Calculated properties

crystal, space group, case, method, remark, result, measured
rock-salt ScN, Fm-3m, -, DFT-PBE, -, DOS near EF (about ±0.2 eV) 0.020 states/eV per atom; G_VRH 159.2 GPa; Young's modulus (Voigt–Reuss–Hill average) 378.5 GPa; elastic tensor component C11 398.2 GPa; elastic tensor component C12 104.8 GPa; elastic tensor component C44 168.2 GPa, -
bcc vanadium, -, -, DFT-PBEsol, -, DOS near EF (about ±0.2 eV) 1.711 states/eV per atom; Fermi velocity averaged over the Fermi surface 4.101 10⁵ m/s; G_VRH 35.12 GPa; Young's modulus (Voigt–Reuss–Hill average) 99.48 GPa; elastic tensor component C11 294.9 GPa; elastic tensor component C12 149.2 GPa, "shear modulus 46.7 GPa (A2), Young's modulus 127 GPa, C11 229 GPa (single crystal, 300 K), C12 119 GPa (single crystal, 300 K)"
tungsten molybdenum nitride (WMo₃N₄), No. 187, -, WC, -, DOS near EF (about ±0.2 eV) 0.358 states/eV per atom, -
HfN, P63/mmc, on the lattice of NbN, DFT-PBEsol, -, "DOS near EF (about ±0.2 eV) 0.291 states/eV per atom; orientationally averaged unscreened plasma frequency 6.126 eV; bare in-plane plasma frequency ωp,ab 4.720 eV; ħω_p,c 8.248 eV; direction-averaged resistivity scaling figure of merit (ρ0λ) 9.624 10⁻¹⁶ Ω m²; ρ0λ within the basal plane 17.27 10⁻¹⁶ Ω m²", "HfN (Fm-3m): plasma energy 7.3 eV (film, 295 K, Drude-Lorentz fit to published optical spectra), plasma energy 8.01 eV (film, 295 K, Drude-Lorentz fit to published optical spectra)"
MoCoAgCu, I-4m2, on the lattice of MoCoNiCu, DFT-PBEsol, -, "DOS near EF (about ±0.2 eV) 0.825 states/eV per atom; Fermi velocity averaged over the Fermi surface 2.445 10⁵ m/s; maximum spin magnetic moment on a single atom 0.000 μB; orientationally averaged unscreened plasma frequency 3.676 eV; bare in-plane plasma frequency ωp,ab 4.233 eV; ħω_p,c 2.172 eV", -
CaF2-type Ga₂Pt, -, "(110) biaxial strain, ε = +1%", DFT (LDA), -, DOS near EF (about ±0.2 eV) 0.377 states/eV per atom; Fermi velocity averaged over the Fermi surface 10.47 10⁵ m/s; ⟨σ∥⟩ (tension positive) 0.985 GPa, -
WRuSi, F-43m, -, DFT-PBE, doubtful, DOS near EF (about ±0.2 eV) 0.080 states/eV per atom, -
lutetium dihydride, No. 225, at the lattice parameters of LaH₂, DFT-PBEsol, -, DOS near EF (about ±0.2 eV) 0.252 states/eV per atom; Fermi velocity averaged over the Fermi surface 6.169 10⁵ m/s; G_VRH 27.19 GPa; Young's modulus (Voigt–Reuss–Hill average) 50.35 GPa; elastic tensor component C11 54.32 GPa; elastic tensor component C12 -5.23 GPa, -
intermetallic Mo₃Al, No. 221, -, DFT (LDA), -, DOS near EF (about ±0.2 eV) 0.796 states/eV per atom; Fermi velocity averaged over the Fermi surface 4.432 10⁵ m/s, -
LaAl2Ge2, P-3m1, -, RPBE, -, DOS near EF (about ±0.2 eV) 0.372 states/eV per atom, -
molybdenum tantalum tungsten nitride (Mo₂TaWN₂), No. 99, -, DFT-r2SCAN, -, DOS near EF (about ±0.2 eV) 0.350 states/eV per atom, -
CNTiV, No. 160, -, RPBE, -, DOS near EF (about ±0.2 eV) 0.411 states/eV per atom; Fermi velocity averaged over the Fermi surface 4.380 10⁵ m/s, -